Computed values

According to WC, Ti2NiAl3 (R-3m, No. 166) has a theoretical electronic band gap of 0.00 eV.

At the HSE06 level, Cd2BiSbO6 (R-3) shows a theoretical electronic band gap of 2.83 eV.

According to r2SCAN, BaAgGa (P2_13, No. 198) has a theoretical electronic band gap of 0.00 eV.

According to HSE06, K3Mn2O8 (R-3m, No. 166) has a theoretical electronic band gap of 0.18 eV.

At the HSE06 level, Cd4TeSe2S (I-42m, No. 121) shows a theoretical electronic band gap of 1.56 eV.

According to r²SCAN+D3(BJ), PNO2F6 (C2/m, No. 12) (-1% biaxial strain parallel to (001)) has a theoretical electronic band gap of 3.99 eV.

At the r2SCAN level, Ni6Zn5Ga (P2/m, No. 10) shows a theoretical electronic band gap of 0.00 eV.

At the HSE06 level, AlB2N3 (Imm2, No. 44) (at a pressure of 8 GPa) shows a theoretical electronic band gap of 4.47 eV.

According to rev-vdW-DF2, Rh2Sn (Pnma, No. 62) has a theoretical electronic band gap of 0.00 eV.

At the HSE06 level, CaMgSc4O8 (R3m, No. 160) shows a theoretical electronic band gap of 5.65 eV.

According to LDA, perovskite DyFeO3 (remark: 4f levels left out) has a theoretical electronic band gap of 0.00 eV. In the lab, DyFeO3 (Pnma) shows a band gap of 2.1 eV (nanostructure).

According to r2SCAN, La3Bi5O12 (I-43m, No. 217) has a theoretical electronic band gap of 3.29 eV.

At the r²SCAN+rVV10 level, K6Ba2SrTe6 (R-3, No. 148) shows a theoretical electronic band gap of 2.64 eV.

According to HSE06, cubic pyrochlore Ca2Os2O7 has a theoretical electronic band gap of 1.73 eV. As measured, Ca2Os2O7 (Imma) has an optical gap of 0.24 eV (roughly, a direct gap, at 20 K, by linear extrapolation of optical conductivity, on a polycrystal).

According to r²SCAN, corrected for spin-orbit coupling, alpha-Cs3Sb2Cl9 (P321, No. 150) has a theoretical electronic band gap of 2.27 eV. Measurements on it find an optical gap of 2.96 eV (powder, diffuse reflectance).

At the r2SCAN level, PrNiGa2 (Cmmm, No. 65) (remark: 4f levels left out) shows a theoretical electronic band gap of 0.00 eV.